Sr3P2 (tristrontium diphosphide) (Ia-3, cubic), T = 300 K / r2SCAN+rVV10 / frequency at 90% cumulative lattice thermal conductivity 76 cm⁻¹
Ti2NiS4 (100) (C2/m, monoclinic), terminated by Ni over 2 S and, on the other side, terminated by 2 S over Ti / r2SCAN / mean E_surf 0.58 J/m² / mean tensile surface stress averaged over in-plane directions -0.6 N/m
I4/mmm Sr4As2O(001) on F-43m AlAs(110) / r2SCAN+rVV10 / work per unit area to separate the interface into two free surfaces 0.53 J/m² / shortest film–substrate distance 2.56 Å / dipole-induced potential shift at the interface -1.03 eV
Ta2Si on an InP(100) substrate / r2SCAN with HSE06 band edges (remark: this method failed its lab check) / electron barrier height 0.39 eV / hole barrier height 0.94 eV
AlScBi2O6 (P2_1/c, monoclinic) / r2SCAN / E_above_hull 65 meV atom⁻¹ / atomization energy per atom 5.30 eV/atom / mass density 8.16 g cm⁻³ / heat of formation with spin-orbit effects included -2.279 eV/atom
sinoite (disilicon dinitride oxide), Mn incorporated on the Si sublattice, 1/16 substitution / r2SCAN / calculated energy gap between occupied and unoccupied states 0.941 eV
MoS2 (R-3m), on the lattice of HfS2 / r2SCAN+rVV10 (remark: without LO-TO splitting) / highest phonon wavenumber at q = 0 (without LO–TO splitting) 301 cm⁻¹ [experiment: unstrained MoS2 (P63/mmc): highest zone-centre phonon = 470 cm⁻¹ (300 K, infrared reflectivity)]
Y2TiPt4Si3 (P-4m2) / r2SCAN / ρλ along the worst axis 54.8 ×10⁻¹⁶ Ω m²
CaBa2F8 (C2/m, monoclinic) / r2SCAN / abs(CQ) for Ca 3.53 MHz / highest NQR transition frequency for Ca 0.748 MHz
Ta4InBi3O16 (P1, triclinic) / r2SCAN / electric field gradient (EFG) Vzz at indium nuclei -8.34 ×10²¹ V/m² / indium electric field gradient (EFG) asymmetry parameter 0.77 / abs(CQ) for In 156 MHz / highest NQR transition frequency for In 24.6 MHz
Ba3Si2N2 (P2_1/m, monoclinic) / r2SCAN+rVV10 / n(Ba 5p) per atom summed over filled states 6.0 / centre of gravity of the occupied Ba 5p states with respect to the Fermi energy -13.43 eV / n(Si 3p) per atom summed over filled states 2.7 / centre of gravity of the occupied Si 3p states with respect to the Fermi energy -2.46 eV / n(N 2p) per atom summed over filled states 4.5 / centre of gravity of the occupied N 2p states with respect to the Fermi energy -2.88 eV
Na2MnScS4 (P2/m) / r2SCAN / magnetization M 0.50 Bohr magnetons per atom
InAgGeSe4 (I-4, tetragonal), +0.5% [001] uniaxial strain / r2SCAN+D3(BJ) / volume per atom 26.0 Å^3/atom
D022 Ni3V / r2SCAN / ωp 3.9 eV / rms Fermi velocity 0.34 ×10⁶ m/s / spin-summed Fermi-level DOS 0.54 per eV per atom / electron–phonon coupling constant λ 0.19 / λtr 0.20 / λtr-weighted median phonon energy 26 meV
MnIr3 (Pmmm) / r2SCAN / DOS at the Fermi level 0.73 per eV per atom
Os2LaSi2 (I4/mmm, tetragonal) / r2SCAN / n(La 5d) per atom summed over filled states 2.1 / centre of gravity of the occupied La 5d states with respect to the Fermi energy -2.96 eV / n(La 4f) per atom summed over filled states 0.2 / centre of gravity of the occupied La 4f states with respect to the Fermi energy -2.06 eV / n(Os 5d) per atom summed over filled states 7.2 / centre of gravity of the occupied Os 5d states with respect to the Fermi energy -2.63 eV
o-hafnium dioxide (Pca2_1, orthorhombic), Mg incorporated on the Hf sublattice neighboring Y incorporated on the Hf sublattice / PBE0 / pair binding energy (Mg_Hf^{2-} + Y_Hf^{-} ⇌ (Mg_Hf-Y_Hf)^{3-}, energy released on pairing) -0.26 eV
AgNiCo3Nb (Cc, monoclinic) / HSE06 (remark: doubtful: it includes the strain energy of another functional's geometry) / total energy with respect to the R3m-ordered phase -1.638 meV atom⁻¹
Pd2Na2Sb (C2/c, monoclinic) / r2SCAN / ρ(300 K) 29.8 μΩ-cm
Pt3Zn on an O-terminated diamond(100) substrate / r2SCAN with HSE06 band edges (remark: this method failed its lab check) / electron barrier height 2.35 eV / hole barrier height 2.94 eV
AlCo4Mn3 (I4/mmm, tetragonal) / r2SCAN / color coordinate L* 77 / a* coordinate in CIELAB color space -5
LaZrGa3 (Cmcm) / r2SCAN / partial DOS of La 5d states at EF per eV and La atom 0.74 / partial DOS of La 4f states at EF per eV and La atom 0.056 / partial DOS of Zr 4d states at EF per eV and Zr atom 0.96 / partial DOS of Ga 4s states at EF per eV and Ga atom 0.010 / partial DOS of Ga 4p states at EF per eV and Ga atom 0.16
φ-AgIn2 (I4/mcm) / r2SCAN (remark: doubtful: the k-mesh, or the interpolation on it, may be too coarse) / lattice parameter a 6.852 Å / lattice constant c 5.735 Å [experiment: a = 6.883, c = 5.615 Å (CuAl2 type)]
Mo3Ba2O10 (C2/m, monoclinic) / r2SCAN+U shifted to the HSE06 gap / 589 nm refractive index along an indicatrix axis inclined at 22° to a 2.23 / n (λ = 589 nm, E at 24° to b) 2.54 / principal index of refraction at λ = 589 nm with vibration direction 35° from c 2.61